At the r2SCAN level, GaRhO4 (space group P21/c) shows a partial DOS of Ga 4s states at E_F per eV and Ga atom of 0.003, a partial DOS of Ga 4p states at E_F per eV and Ga atom of 0.005, a partial DOS of Rh 4d states at E_F per eV and Rh atom of 0.24 and a partial DOS of O 2p states at E_F per eV and O atom of 0.093.

According to r2SCAN+rVV10 shifted to the HSE06 gap, KAgYBr6 (space group C2) has a refractive index extrapolated to infinite wavelength of 2.04, an electronic contribution to the dielectric constant of 4.16, an optical constant n at 589 nm of 1.80, a Δn (long-wavelength limit) of 0.370, a birefringence at 589 nm of 0.359 and a threshold energy for direct absorption of 1 per micrometer of 1.28 eV.

According to r2SCAN, Rb2Cu2TiS4 (space group P42/mcm) (+0.5% (001) biaxial strain) has a volume of 23.2 Å³/atom. Experimentally, unstrained Rb2Cu2TiS4 (P42/mcm) has a volume of 22.95 Å³/atom (153 K, diffraction).

According to r2SCAN, an yttrium dopant on a calcium site in SrCaPI (space group R3m) (1 out of 7) has a cell parameter a of 4.392 angstrom, a unit-cell parameter c of 22.83 angstrom, an average distance from the dopant site to its 3 nearest neighbors of 2.747 angstrom and a change in average atomic volume of -1.609 %.

According to HSE06+D3, Cd4P2I3 (space group Pbca) has a cell parameter a of 12.479 angstrom, a b-axis length of 12.779 angstrom and a unit-cell parameter c of 12.561 angstrom. When it is measured, a = 12.654, b = 12.89, c = 12.725 Å (diffraction, on the paper's own axes).

At the r2SCAN with HSE06 band edges level, Nb vacancy in NbRhGe (space group F-43m) (in the growth that favours it most) shows a defect formation energy at mid-gap of 2.64 eV.

At the r2SCAN+rVV10 level, Cs2KAmCl6 (space group Fm-3m) shows an onset of opposite-spin states below the top of the valence band of 1.81 eV and an opposite-spin conduction band edge above the CBM of 2.56 eV.

According to r2SCAN, the (110) surface plane of SrPt4Ag (space group F-43m) (outermost layer half a layer of Pt, subsurface SrPt2Ag) has an E_surf of 1.41 J m-2.

According to r2SCAN, monoclinic cobalt diantimonide has an elastic stiffness constant C46 of -25.4 GPa.

At the r2SCAN with HSE06 band edges level, a barium vacancy in Ba2PtZrO6 (space group Fm-3m) (in the growth regime where the defect forms most readily) (remark: further charges may be stable) shows a defect formation energy at mid-gap of 1.26 eV.

According to r2SCAN, PdAu (space group Pmma) has an ε_2^inter(3 eV) of 12 and an ε_2^inter(5 eV) of 5.1.

At the r2SCAN shifted to the HSE06 gap level, CsLiThO3 (space group Cmcm) shows a threshold energy for direct absorption of 1 per micrometer of 5.81 eV, a theoretical absorption onset energy minus bandgap of 0.50 eV, a threshold energy for direct absorption of 10 per micrometer of 6.41 eV, an absorption coefficient at 589 nm from direct transitions of 0.00 per μm and an ideal solar cell efficiency η (thickness L = 0.5 μm, direct absorption) of 0.0 %.

According to r2SCAN, ZnAlAsSe (space group R3m) has a distance to the convex hull of 1 meV per atom, an atomization energy per atom of 3.35 eV/atom and a D_calc of 4.49 g/cm^3.

At the r2SCAN+rVV10 level, amorphous SiBaPOx (Si:Ba:P = 50:25:25) (remark: a learned potential made the glass; this method failed its lab check; its conductivities tend to be low) shows an Allen-Feldman thermal conductivity at 100 K of 0.295 W/mK, an Allen-Feldman thermal conductivity at 150 K of 0.373 W/mK, an Allen-Feldman thermal conductivity at 200 K of 0.429 W/mK, an Allen-Feldman thermal conductivity at 250 K of 0.470 W/mK, an Allen-Feldman thermal conductivity at 400 K of 0.550 W/mK and an Allen-Feldman thermal conductivity at 500 K of 0.581 W/mK.

At the r2SCAN level, Cu2Ga2Se3S (space group C2) shows a D_calc of 5.30 g/cm^3, an energy above the convex hull of competing phases of 4 meV per atom and an atomization energy per atom of 3.61 eV/atom.

According to r2SCAN, MgAg2Sn (space group P4/mmm) has a theoretical energy gap including spin-orbit interaction of 0.00 eV.

According to HSE06, Ni2SnTe (space group P-6m2) has a theoretical energy gap including spin-orbit interaction of 0.00 eV.

According to r2SCAN, LaNiAl6 (space group P4/mmm) has an ε_2^inter(0.5 eV) of 44, an ε_2^inter(0.75 eV) of 42, an ε_2^inter(1 eV) of 34, an ε_2^inter(1.25 eV) of 30, an ε_2^inter(1.5 eV) of 28 and an ε_2^inter(2 eV) of 24.

At the r2SCAN+rVV10 level, C8H16CaO9P2 (space group C2/c) shows a calcium electric field gradient (V_zz) of -1.57 ×10²¹ V/m², a Ca-site field-gradient asymmetry parameter of 0.25, an absolute value of the nuclear quadrupole coupling constant of calcium of 1.54 MHz, a highest NQR transition frequency for Ca of 0.329 MHz, a phosphorus electric field gradient (V_zz) of 3.76 ×10²¹ V/m² and a P-site field-gradient asymmetry parameter of 0.31.

At the r2SCAN level, Cr3NiRh12 (space group P4/mmm) shows a d ln M/d ln V of 1.46 and a B of 240 GPa.

According to r2SCAN, ZnCN2 (space group I-42d) (-1.5% uniaxial strain along [110]) has a volume of 12.9 Å³/atom. Experimentally, unstrained ZnCN2 (I-42d) has a volume of 13.16 Å³/atom (293 K, diffraction).

According to SevenNet-l3i5+D3(BJ) (machine-learned potential), HfSn4S8Se2 (space group C2/m) (+1.5% (001) biaxial strain) has an energy difference ΔE with respect to the unstrained lattice of 2.117 meV per atom and a direction-averaged in-plane stress σ_ip (positive for tension) of 0.948 GPa.

At the HSE06+SOC level, holes in the valence band of Ag2VO2(AsO4) (space group P-1) (remark: The holes are so heavy that they may hop rather than move in bands, which the calculation assumes) shows a thermoelectric power at 600 K and a carrier density of 1e+18 cm⁻³ of 796 uV/K, a thermoelectric power at 600 K and a carrier density of 1e+19 cm⁻³ of 598 uV/K, a thermoelectric power at 600 K and a carrier density of 1e+20 cm⁻³ of 399 uV/K and a thermoelectric power at 600 K and a carrier density of 1e+21 cm⁻³ of 202 uV/K.

According to r2SCAN, BaSr2Hf6N9 (space group P-3m1) has a D_calc of 10.27 g/cm^3, an energy above the convex hull of competing phases of 16 meV per atom, an atomization energy per atom of 6.56 eV/atom and a N(E_F) of 0.22 per eV per atom.

At the HSE06 level, TlSrSbI6 (space group P312) shows a theoretical band gap of 2.41 eV.

At the r2SCAN+U level, CrTiV2O6 (space group R3) shows an absolute value of the nuclear quadrupole coupling constant of titanium of 1.54 MHz and a highest NQR transition frequency for Ti of 0.330 MHz.

According to TASK, Ag2CdSnTe2SSe (space group P1) has a strong-absorption edge at α = 10 × 10⁴ cm⁻¹ of 1.898 eV, a R(589 nm) of 24.04 %, an optical constant n at 589 nm of 2.772, an extinction coefficient k at 589 nm of 0.607, an optical constant n at 193 nm of 2.152 and an extinction coefficient k at 193 nm of 1.624.

According to r2SCAN+rVV10, Fm-3m ZrB12(100) on F-43m AlP(110) (remark: this method failed a lab check: work of separation) has a separation work of 1.54 J m-2.

At the PBEsol level, Ca3SnGe2Te6 (space group P1) shows an incompressibility of 36 GPa.

According to r2SCAN, the (11-20) surface plane of LaAgSeTe (space group R-3m) (t_film = 7.1 Å) has a surface electron affinity (EA) of 2.97 eV.

At the LDA+U level, manganese telluride (space group I-4m2) shows a maximum local spin moment of 4.447 Bohr magnetons. Experiment gives MnTe (NiAs type, P63/mmc) an ordered moment of 5 μB (for Mn).

At the r2SCAN+rVV10 level, LiTl2CmCl6 (space group P-1) shows a Cl 3p electron count per atom (filled states) of 5.5 and a centroid of the occupied Cl 3p PDOS (E_VBM = 0) of -1.59 eV.